Calculated properties

Experiment gives Ni2In (P63/mmc) a = 4.179, c = 5.131 Å (β, Ni2In type). With r2SCAN, we obtain for hexagonal Ni2In a lattice parameter a of 4.263 Å, a lattice constant c of 5.186 Å, a ρ of 9.449 g/cm³ and an average nearest-neighbour interatomic distance of 2.505 Å. In experiments on C7H6ClNO2 (P-1), a = 3.872, b = 5.807, c = 17.372 Å (single crystal, 293 K, single-crystal X-ray diffraction, on the paper's own axes). With HSE06+D3, we obtain for C7H6ClNO2 in #2 (external pressure of 6 GPa) a lattice parameter a of 3.404 Å, a lattice parameter b of 5.245 Å, a lattice constant c of 16.21 Å, a ρ of 2.001 g/cm³, an average nearest-neighbour interatomic distance of 1.192 Å and a shortest H–neighbor distance in the first coordination shell of 1.075 Å. Calculations on Sn substituting for Ge (site 1 of 2) in SrMgRh2Ge2 in P4mm (1 in 8) with r2SCAN yield a lattice parameter a of 4.123 Å, a lattice constant c of 7.426 Å, an average of the 4 shortest interatomic distances from the doping site of 2.669 Å and a relative variation of the volume per atom of 2.218 %. When KAgF3 (Pnma) is measured, a = 6.411, b = 8.26, c = 6.061 Å (orthorhombic distorted perovskite, 2 K, Pnma setting, powder neutron diffraction, on the paper's own axes). Calculations on potassium silver trifluoride in #62 with r2SCAN yield a lattice parameter a of 6.158 Å, a lattice parameter b of 8.536 Å, a lattice constant c of 6.029 Å, a ρ of 4.275 g/cm³, an average nearest-neighbour interatomic distance of 2.246 Å and a shortest interatomic contact of 2.114 Å. Calculations on Ca5Mg4Y in #123 with r2SCAN yield a lattice parameter a of 3.909 Å, a lattice constant c of 21.41 Å, a ρ of 1.962 g/cm³, an average nearest-neighbour interatomic distance of 3.458 Å and a shortest interatomic contact of 3.411 Å. With r2SCAN, we obtain for Ir3AgCu4 in #8 (biaxially strained by +1% in the (001) plane) a lattice parameter a of 18.43 Å, a lattice parameter b of 2.714 Å, a lattice constant c of 4.485 Å, a ρ of 14.36 g/cm³, an average nearest-neighbour interatomic distance of 2.603 Å and a shortest Cu–neighbor distance in the first coordination shell of 2.596 Å. When ScN (cubic, Fm-3m) is measured, the density is 4.21 g/cm³ (theoretical density). Calculations on zinc-blende scandium(III) nitride in #216 with r2SCAN yield a lattice parameter a of 4.872 Å, a ρ of 3.387 g/cm³, an average nearest-neighbour interatomic distance of 2.110 Å and a mean interatomic distance between scandium and its 4 nearest neighbouring atoms of 2.110 Å. Calculations on zinc gallium sulfide in #111 with r2SCAN yield a lattice parameter a of 5.190 Å and a lattice constant c of 5.384 Å. Experiment gives Mn3Ir (Pm-3m) a = 3.78 Å (L12 (AuCu3 type)). Calculations on L12 Mn3Ir in Pm-3m with r2SCAN yield a lattice parameter a of 3.821 Å. Calculations on Rh5Ag in #123 (external pressure of 4 GPa) with r2SCAN yield a lattice parameter a of 2.693 Å, a lattice constant c of 11.64 Å, a ρ of 12.25 g/cm³, an average nearest-neighbour interatomic distance of 2.649 Å and a ⟨dNN⟩ (Ag site, 12-fold coordination) of 2.793 Å. Experiment gives AgGaSe2 (I-42d) a = 5.985, c = 10.9 Å (chalcopyrite, 298 K). Calculations on chalcopyrite silver selenogallate in #122 with r2SCAN+D3 yield a lattice parameter a of 5.986 Å and a lattice constant c of 10.917 Å. Calculations on Sr2CaRuO6 in #87 (biaxially strained by -0.8% in the (001) plane) with r2SCAN yield a lattice parameter a of 5.634 Å, a lattice constant c of 8.446 Å, a ρ of 5.108 g/cm³, an average nearest-neighbour interatomic distance of 2.074 Å, a shortest Ru–neighbor distance in the first coordination shell of 1.889 Å and a longest Ru–X distance (X = first-shell neighbor) of 1.958 Å. Experimentally, La4InSbS9 (P41212) has a = 10.273, c = 28.312 Å (293 K, diffraction). Calculations on La4InSbS9 in #92 with PBE yield a lattice parameter a of 10.388 Å and a lattice constant c of 28.449 Å. In experiments on unstrained TaS2 (6R, R3m), a = 3.335, c = 35.85 Å. In experiments on unstrained TaS2 (phase not stated), the density is 6.9 g/cm³. Calculations on 6R-tantalum disulphide (-0.8% [1-100] uniaxial strain) with r2SCAN+D3(BJ) yield a lattice parameter a of 3.323 Å, a lattice constant c of 35.75 Å, a ρ of 7.104 g/cm³, an average nearest-neighbour interatomic distance of 2.458 Å, a shortest Ta–neighbor distance in the first coordination shell of 2.454 Å and a longest Ta–X distance (X = first-shell neighbor) of 2.472 Å. Calculations on ZrNbCoSi2 in I-4m2 with r2SCAN yield a lattice parameter a of 3.810 Å, a lattice constant c of 10.97 Å, a ρ of 6.243 g/cm³ and an average nearest-neighbour interatomic distance of 2.502 Å. Measurements on ZrSnS3 (Pnma) find a = 9.188, b = 3.717, c = 13.839 Å (diffraction, on the paper's own axes). Calculations on ZrSnS3 in #62 with RPBE (remark: it relaxed far from the starting structure) yield a lattice parameter a of 10.752 Å, a lattice parameter b of 3.776 Å and a lattice constant c of 17.369 Å. With r2SCAN, we obtain for Ir2Pd2CoNi3Si4 in Fmm2 a lattice parameter a of 6.971 Å, a lattice parameter b of 7.021 Å, a lattice constant c of 12.09 Å, a ρ of 10.60 g/cm³, an average nearest-neighbour interatomic distance of 2.303 Å and a shortest Co–neighbor distance in the first coordination shell of 2.236 Å. With r2SCAN, we obtain for BST 50/50 in #225 a lattice parameter a of 7.905 Å. With PBEsol, we obtain for Ta8NiC4S8 in #166 (biaxially strained by -0.5% in the (0001) plane) a lattice parameter a of 6.491 Å, a lattice constant c of 25.19 Å, a ρ of 9.814 g/cm³, an average nearest-neighbour interatomic distance of 2.278 Å, a shortest S–neighbor distance in the first coordination shell of 2.345 Å and a longest S–X distance (X = first-shell neighbor) of 2.515 Å. Calculations on FeCo6Ga3 in #11 (+3% [100] uniaxial strain) with PBEsol yield a lattice parameter a of 7.128 Å, a lattice parameter b of 3.920 Å, a lattice constant c of 8.392 Å, a ρ of 9.067 g/cm³, an average nearest-neighbour interatomic distance of 2.412 Å and a shortest Ga–neighbor distance in the first coordination shell of 2.408 Å. With r2SCAN, we obtain for Pt5Cd in #123 a lattice parameter a of 2.816 Å, a lattice constant c of 11.96 Å, a ρ of 19.04 g/cm³ and an average nearest-neighbour interatomic distance of 2.792 Å. With r2SCAN, we obtain for LaRh2P2 in #69 a lattice parameter a of 5.940 Å, a lattice parameter b of 5.943 Å and a lattice constant c of 19.26 Å. With AM05, we obtain for La4Cu6MnS10 in #2 a lattice parameter a of 6.502 Å, a lattice parameter b of 7.218 Å, a lattice constant c of 8.711 Å, an α of 83.27 degrees, a β of 74.11 degrees and a γ of 89.76 degrees. In the lab, ZnGa2Se4 (I-4) shows a = 5.49, c = 10.9 Å. Calculations on defect chalcopyrite zinc selenogallate in #82 with HSE06 yield a lattice parameter a of 5.596 Å and a lattice constant c of 10.95 Å.